First-principles data

InCu$_2$La$_2$ [Cmmm, No. 65] / DFT (r2SCAN) / formation energy relative to the convex hull 6 meV/atom / cohesion energy 3.98 eV per atom / N(E$_F$) 0.77 per eV per atom / unrenormalised electronic heat capacity coefficient 9.10 mJ/(mol K²) / ρ$_{calc}$ 7.07 g/cc
Mg$_4$GeSi [R$\bar{3}$m, No. 166] / r2SCAN, quasi-harmonic to first order, at constant pressure, with the electrons' part, if any / C$_P$ (r²SCAN, T = 300 K) 139.2 J/(mol K)
Cu$_2$RuY$_3$ [P4/mmm, No. 123] / DFT (r2SCAN) / formation energy relative to the convex hull 6 meV/atom / cohesion energy 4.69 eV per atom / N(E$_F$) 0.57 per eV per atom / unrenormalised electronic heat capacity coefficient 8.04 mJ/(mol K²) / ρ$_{calc}$ 6.71 g/cc
Ce$_3$CaRb$_4$S$_8$ [R$\bar{3}$m, No. 166] / r2SCAN+rVV10 / formation energy relative to the convex hull 0.0 meV/atom / cohesion energy 4.77 eV per atom / N(E$_F$) 0.88 per eV per atom / unrenormalised electronic heat capacity coefficient 33.4 mJ/(mol K²) / ρ$_{calc}$ 3.83 g/cc
delafossite PdCoO2 [R-3m], +1.2% shear strain between [11-20] and [0001] / PBEsol+DMFT / Sommerfeld coefficient 1.400 mJ/(mol K²); vs experimental value: unstrained PdCoO2 (R-3m): Sommerfeld coefficient 1.28 mJ/(mol K²)
cubic BaF$_2$ / DFT (r2SCAN) / phonon contribution to the entropy (T = 50 K) 9.0 J/(mol K) / phonon contribution to the entropy (T = 100 K) 30.3 J/(mol K) / phonon contribution to the entropy (T = 200 K) 68.4 J/(mol K) / phonon contribution to the entropy (T = 298 K) 95.4 J/(mol K) / phonon contribution to the entropy (T = 600 K) 145.5 J/(mol K) / phonon contribution to the entropy (T = 1000 K) 183.3 J/(mol K); vs experimental value: standard entropy 96.4 J/(mol K) (298 K)
Ag$_9$Mg$_3$Y$_2$ [C222, No. 21] / DFT (r2SCAN) / formation energy relative to the convex hull 21 meV/atom / cohesion energy 3.02 eV per atom / N(E$_F$) 0.48 per eV per atom / unrenormalised electronic heat capacity coefficient 16.0 mJ/(mol K²) / ρ$_{calc}$ 7.42 g/cc
Co$_9$Mg$_2$Sc [R$\bar{3}$m, No. 166] / DFT (r2SCAN) / formation energy relative to the convex hull 37 meV/atom / cohesion energy 4.21 eV per atom / N(E$_F$) 0.72 per eV per atom / unrenormalised electronic heat capacity coefficient 20.3 mJ/(mol K²) / ρ$_{calc}$ 6.61 g/cc
NiAu2(NH3)2(CN)4 [C2/c] / r2SCAN+rVV10 / isochoric molar heat capacity at 50 K 76 J/(mol K) / isochoric molar heat capacity at 100 K 146 J/(mol K) / isochoric molar heat capacity at 200 K 239 J/(mol K) / isochoric molar heat capacity at 298 K 285 J/(mol K) / isochoric molar heat capacity at 600 K 348 J/(mol K) / isochoric molar heat capacity at 1000 K 391 J/(mol K)
Sr2Al3 [Fdd2] / DFT (r2SCAN) / formation energy relative to the convex hull 64 meV/atom / cohesion energy 3.10 eV per atom / N(E$_F$) 0.65 per eV per atom / unrenormalised electronic heat capacity coefficient 7.60 mJ/(mol K²) / ρ$_{calc}$ 3.04 g/cc
Sr3Ca5 [Cmmm] / DFT (r2SCAN) / formation energy relative to the convex hull 25 meV/atom / cohesion energy 1.96 eV per atom / N(E$_F$) 1.17 per eV per atom / unrenormalised electronic heat capacity coefficient 22.00 mJ/(mol K²) / ρ$_{calc}$ 2.01 g/cc
V2MnNi9 [P4/mmm] / DFT (r2SCAN) / formation energy relative to the convex hull 21 meV/atom / cohesion energy 4.73 eV per atom / N(E$_F$) 0.36 per eV per atom / unrenormalised electronic heat capacity coefficient 10.2 mJ/(mol K²) / ρ$_{calc}$ 8.63 g/cc
Mg2Pd3Pt3 [Pmmm] / DFT (r2SCAN) / formation energy relative to the convex hull 4 meV/atom / cohesion energy 4.64 eV per atom / N(E$_F$) 1.04 per eV per atom / unrenormalised electronic heat capacity coefficient 19.60 mJ/(mol K²) / ρ$_{calc}$ 13.04 g/cc / DFT+SOC formation energy -0.527 eV per atom
(110) SnFeRuZr surface [F$\bar{4}$3m, No. 216], 8.9 Å thick film / PBEsol+DMFT / Sommerfeld coefficient 27.000 mJ/(mol K²)
monoclinic TbMoO4F [P2_1/c] / DFT (r2SCAN) / isochoric molar heat capacity at 50 K 26.6 J/(mol K) / isochoric molar heat capacity at 100 K 65.8 J/(mol K) / isochoric molar heat capacity at 200 K 111.3 J/(mol K) / isochoric molar heat capacity at 298 K 133.7 J/(mol K) / isochoric molar heat capacity at 600 K 160.3 J/(mol K) / isochoric molar heat capacity at 1000 K 168.7 J/(mol K)
V$_3$Nb$_5$S$_{20}$ [Cm, No. 8] / r2SCAN+rVV10 / formation energy relative to the convex hull 0.0 meV/atom / cohesion energy 4.98 eV per atom / N(E$_F$) 0.08 per eV per atom / unrenormalised electronic heat capacity coefficient 5.3 mJ/(mol K²) / ρ$_{calc}$ 3.89 g/cc